Calculated properties

Compound & Space group & System & Functional & Remark & Result & expt. \\
\hline
a-Si-Ti-O (cation ratio Si:Ti = 77:23) & - & - & r²SCAN & a learned potential made the glass & dielectric constant κ (static) 5.266 & - \\
RbCaMnCl5 & C2/c & - & r2SCAN+U+rVV10 & - & average net Bader charge per Rb atom 0.88 e; average net Bader charge per Ca atom 1.60 e; average net Bader charge per Mn atom 1.42 e; average net Bader charge per Cl atom -0.78 e & - \\
LaScF$_6$ & #225 & - & HSE & - & computed direct gap E$_g$^dir 9.30 eV; computed electronic band gap E$_g$ with SOC included 9.24 eV & - \\
orthorhombic tungsten phosphide & - & - & r²SCAN & metallic, and in good metals electrons carry most of the heat & electronic part of the thermal conductivity at 300 K derived from the electrical resistivity via the W–F law 19 W/m-K; B/G 1.78; v$_l$ 5.72 km/s; shear wave velocity 3.24 km/s; mean sound velocity v$_m$ 3.60 km/s; Θ$_D$ 440 K; minimal lattice thermal conductivity (k$_{min}$) 1.1 W/m-K & Debye temperature 472 K (single crystal, calorimetric, low-temperature specific heat) \\
fcc gold(100)/cubic cadmium selenide (100) interface, fit 3 & - & - & r2SCAN+rVV10 & - & shortest interatomic distance across the interface 2.48 angstrom; interfacial dipole energy -0.927 eV & - \\
MgMn$_4$Pd$_5$ & #47 & - & r²SCAN & - & (ρλ)_max (worst transport axis) 41.5 ×10⁻¹⁶ Ω m² & - \\
6H-silicon carbide & - & initial space group P63mc & r2SCAN-L & - & formation enthalpy -0.30 eV per atom & formation enthalpy -0.338 eV/atom (6H, 298 K) \\
CdIn$_4$As$_4$S & #160 & In vacancy defect, 3a site at x = 0, y = 0, z = 0.4, growth conditions giving the lowest defect formation energy & r2SCAN+rVV10 with HSE06 band edges & further charges may be stable & defect formation energy with E$_F$ halfway between the VBM and CBM 2.45 eV & - \\
BiMoO$_4$ & #63 & (102) face & r²SCAN & - & surface energy γ 0.81 J m-2 & - \\
In$_4$AlN$_4$As & #160 & uniaxial [0001] strain of +1.2% & r²SCAN & - & mean lateral strain ε$_{lat}$ -0.305 % & - \\
ordered Sn$_{0.8}$Si$_{0.2}$Te & #1 & (112) face & r2SCAN+rVV10 & - & surface energy γ 0.36 J m-2 & - \\
Li$_2$Hf(BO$_3$)$_2$ & #147 & - & r2SCAN+rVV10 & - & oxygen electric field gradient (V$_{zz}$) -5.97 ×10²¹ V/m²; EFG asymmetry (O) 0.85; magnitude of e²qQ/h at the O site 3.70 MHz; highest NQR transition frequency for O 1.00 MHz & - \\
Y$_3$AuO$_6$ & #2 & holes & HSE06 + SOC & - & S at carrier concentration 1e+18 cm⁻³ and T = 600 K 763 uV/K; S at carrier concentration 1e+19 cm⁻³ and T = 600 K 565 uV/K; S at carrier concentration 1e+20 cm⁻³ and T = 600 K 369 uV/K; S at carrier concentration 1e+21 cm⁻³ and T = 600 K 184 uV/K & - \\
MnPd$_5$Bi & #123 & - & r²SCAN & - & volume 17.3 Å3/atom & - \\
Ag2SnTe2S & Cmc21 & - & r2SCAN + SOC & The undoped crystal's own electrons and holes change the coefficient by 10 μV/K or more up to 10¹⁹ per cm³ at 300 K, up to 10²⁰ at 600 K and up to 10²⁰ at 900 K, and the second set's often at heavier doping and lower temperature too. Those values, of which some even have their sign reversed, hang on the gap, and on giving electrons and holes the same relaxation time. r2SCAN usually makes a gap too narrow. HSE06 gives these bands a gap of 0.52 eV & undoped c-axis Seebeck coefficient at 300 K -201 uV/K; undoped c-axis Seebeck coefficient at 600 K -117 uV/K; undoped c-axis Seebeck coefficient at 900 K -87 uV/K & - \\
Sc$_2$Mg$_2$Ag & #139 & (001) face, Mg termination above Sc & r²SCAN & - & scalar surface stress ½ Tr f (positive if tensile) 1.2 N/m & - \\